When rhombohedral F$_{3}$Ni (R$\bar{3}$c) is calculated with r2SCAN meta-GGA, the D$_{calc}$ is 4.510 g/cm3 and the average Ni-site bond length (6 nearest neighbors) is 1.858 Å.
When Ge on the B site in B$_{4}$O$_{7}$Pb (Pmn2$_{1}$) (Wyckoff position 4b at (0.12, 0.67, 0.49)) is calculated with r2SCAN with HSE06 band edges (remark: further charges may be stable), the (−1/+1) charge transition level above the VBM is 4.07 eV, the (−1/+1) charge transition level below the CBM is 1.56 eV and the (−3/−1) charge transition level above the VBM is 5.57 eV.
We ran DFT (PBEsol) on AgGa$_{2}$LiTe$_{4}$ (I$\bar{4}$) (+1.2% strain applied along the [110] axis) and found that its calculated E$_{g}$ (direct) is 1.017 eV.
We ran HSE06 hybrid DFT on AlCuSTe (I2$_{1}$2$_{1}$2$_{1}$) and found that its volume is 23 Å^3/atom.
When C15 Cr$_{2}$Nb (biaxial ε$_{∥}$ = +1.5%, (001) plane) is calculated with DFT-LDA, the volume is 13 Å^3/atom. Measurements on unstrained Cr2Nb (Fd-3m) find a volume of 14.13 Å³/atom (diffraction).
When Ge$_{2}$MgPt$_{4}$ (P4$_{2}$/mnm) is calculated with r2SCAN meta-GGA, the interband ε$_{2}$ at 0.5 eV is 75, the interband ε$_{2}$ at 0.75 eV is 50, the interband ε$_{2}$ at 1 eV is 28, the interband ε$_{2}$ at 1.25 eV is 20, the interband ε$_{2}$ at 1.5 eV is 18 and the interband ε$_{2}$ at 2 eV is 19.
We ran r2SCAN+rVV10 on AgCeKSe$_{3}$ (P2$_{1}$/m) and found that its Ag–Se nearest-neighbor distance is 2.63 Å, its Ce–Se nearest-neighbor distance is 2.80 Å and its K–Se nearest-neighbor distance is 3.34 Å.
We ran r2SCAN meta-GGA on F$_{2}$In (C2/c) and found that its formation energy is -2.5 eV per atom.
When AlMg$_{2}$ (C2/m) is calculated with r2SCAN meta-GGA, the average net Bader charge per Mg atom is 0.80 e and the average net Bader charge per Al atom is -1.60 e.
When Li2CuW2O8 (P-1) is calculated with r2SCAN meta-GGA, the magnetic moment is 0.0 Bohr magnetons per atom.
When the (1 1 0) surface plane of Cu$_{2}$Ga$_{2}$STe$_{3}$ (C2) (top layer Te, then Ga, from the bulk band edges) is calculated with r2SCAN+rVV10, the surface ionization potential is 4.9 eV.
When YCoF5 (C2/c) is calculated with r2SCAN+U, the RMS atomic displacement (F, a axis, 298 K) is 0.136 Å, the rms vibrational amplitude of F in the b direction at 298 K is 0.131 Å and the rms displacement of F along c at 298 K is 0.140 Å.